DFT results

Hole carriers in Li14N6O3P2 (P-3) was studied in HSE06 + SOC, where its maximum power factor per unit relaxation time (PF/τ) at 300 K equals 35 ×10¹⁰ W/(m K² s), its maximum power factor per unit relaxation time (PF/τ) at 600 K equals 47 ×10¹⁰ W/(m K² s) and its maximum power factor per unit relaxation time (PF/τ) at 900 K equals 48 ×10¹⁰ W/(m K² s). Within HSE06 hybrid DFT, CuB3S4 (C2/m) is found to have a calculated direct band gap of 2.34 eV. Within HSE06 hybrid DFT, a randomly mixed alloy of (ScxIn1−x)2Si2O7 (x = 0.9) (C2/m) is found to have a band gap to the lowest conduction band at (0, 1, 0) on the Brillouin zone boundary of 6.42 eV and an energy of the lowest conduction band near the k-point (0.68, 0, −0.45) above the valence-band top of 6.89 eV. Within r2SCAN meta-GGA, AgLa2Rh (P21/m) is found to have a bare conduction-electron plasma energy Ep of 3.41 eV, a minimum Drude plasma frequency over polarization directions of 2.92 eV, an energy of the lowest plasmon mode of 11.18 eV, a fraction of incident sunlight absorbed by an opaque specimen of 43 %, a visible transmittance T_vis at a film thickness of 10 nm of 25 % and a width of the hyperbolic frequency range of 0.00 eV. Within r2SCAN meta-GGA, FeIr6Ni (P4/mmm) is found to have a DOS at EF with SOC of 1.03 per eV per atom and a cohesive energy Ec including the spin-orbit interaction of 5.95 eV atom⁻¹. Within r²SCAN+U shifted to the HSE06 gap, RbCdMoF6 (Imma) is found to have a n (E ∥ a, λ = 589 nm) of 1.51, an index of refraction for b-polarized light (589 nm) of 1.50 and a refractive index along the c axis at 589 nm of 1.51. Within r2SCAN meta-GGA, Au2La2Pt (C2/m) is found to have a shortest Pt–Au bond length of 2.77 Å and a shortest La–Pt bond length of 2.99 Å. FePd5 (Cmmm) was studied in DFT (PBEsol), where its minority-spin electron-phonon coupling constant λ equals 0.37 and its transport EPC parameter in the minority spin channel equals 0.39. Mn9O32P8 (P-1) was studied in r²SCAN+U, where its electron effective mass me* (16° off the b-axis) equals 21 m0 and its me* (22° from a*) equals 25 m0. Within r2SCAN meta-GGA, CoSiYb (Pnma) is found to have a magnetic moment of 0.00 μB per atom. Within PBEsol+DMFT, Al3Ni5 (Cmmm) (-1% isotropic strain within the (100) plane) is found to have a maximum dynamically screened moment of a d shell in the paramagnetic state of 0.066 μ_B, a maximum instantaneous local moment of a d shell of 0.983 μ_B and a quasiparticle mass renormalisation of 1.282. Within r2SCAN meta-GGA, La3N2Cl (P63/mmc) is found to have an electric field gradient Vzz at N of 0.85 ×10²¹ V/m², an EFG asymmetry parameter η at the N site of 0.00, an absolute value of the nuclear quadrupole coupling constant of nitrogen of 0.422 MHz, a highest nuclear quadrupole resonance frequency of nitrogen of 0.316 MHz, an electric field gradient Vzz at Cl of 2.63 ×10²¹ V/m² and an EFG asymmetry parameter η at the Cl site of 0.00. Within r²SCAN+rVV10, K2PtCl6-type Cl6Rb2Te is found to have a calculated band gap of 2.65 eV. In the lab, it shows an optical gap of 2.38 eV (300 K, diffuse reflectance). Within r2SCAN meta-GGA, Am5CeN6 (C2/m) is found to have a DOS at EF with SOC of 1.18 per eV per atom. Within DFT (PBEsol), AlO4Ta (P1) is found to have a calculated band gap of 2.87 eV. CoMn4O8 (C2/m) was studied in r²SCAN+U, where its rms displacement of Co along the a axis at 298 K equals 0.054 Å, its b-axis RMS displacement of Co at 298 K equals 0.053 Å, its square root of the c-axis mean-square displacement (MSD) of Co at 298 K equals 0.067 Å, its rms displacement of Mn along the a axis at 298 K equals 0.069 Å, its b-axis RMS displacement of Mn at 298 K equals 0.066 Å and its square root of the c-axis mean-square displacement (MSD) of Mn at 298 K equals 0.076 Å. The magnesium self-interstitial in CaMgSe2 (R-3m) was studied in r²SCAN with HSE06 band edges (remark: further charges may be stable), where its unpaired electron count at charge +2 equals 0.00, its unpaired electron count at charge +1 equals 1 and its unpaired electron count at charge 0 equals 0.00. Within r²SCAN+rVV10, V4MoSe10 (R3m) is found to have an energy above the convex hull of 5 meV/atom, a cohesive energy (E_coh) of 4.35 eV atom⁻¹ and a ρ of 5.87 g/cc. Within G0W0@r²SCAN, plus r²SCAN's shift by spin-orbit coupling, Cd4As2I3 (Pa-3) (on the r2SCAN+rVV10 structure) is found to have a calculated direct band gap of 2.31 eV. Within r2SCAN meta-GGA, BaPdSi3 (I4mm) is found to have a reflectance at a wavelength of 450 nm of 48 %, a reflectance at a wavelength of 550 nm of 45 %, a reflectance at a wavelength of 633 nm of 45 % and a reflectance at a wavelength of 650 nm of 46 %. Ag2AuCa3 (P4/mmm) was studied in r2SCAN meta-GGA (remark: metallic, and in good metals electrons carry most of the heat), where its K/μ equals 2.62, its vl equals 3.34 km/s, its sound velocity vT (shear mode) equals 1.68 km/s, its average elastic wave velocity vm equals 1.89 km/s, its T_Debye equals 193 K and its minimum lattice contribution to the thermal conductivity equals 0.44 W/mK. Within r2SCAN meta-GGA, O12P3TaZr (R3c) is found to have an O 2p PDOS per atom integrated over occupied states of 5.0 and a centroid of the occupied O 2p PDOS (E_VBM = 0) of -2.82 eV. Sr2YHfO6 (P21/c) was studied in r2SCAN meta-GGA, where its magnetic moment equals 0.10 μB per atom. Within r2SCAN meta-GGA, AgMg6Sr2Zn (R-3m) (remark: metallic, and in good metals electrons carry most of the heat) is found to have a K/μ of 1.63, a vl of 4.55 km/s, a sound velocity vT (shear mode) of 2.64 km/s, an average elastic wave velocity vm of 2.93 km/s, a T_Debye of 288 K and a minimum lattice contribution to the thermal conductivity of 0.60 W/mK.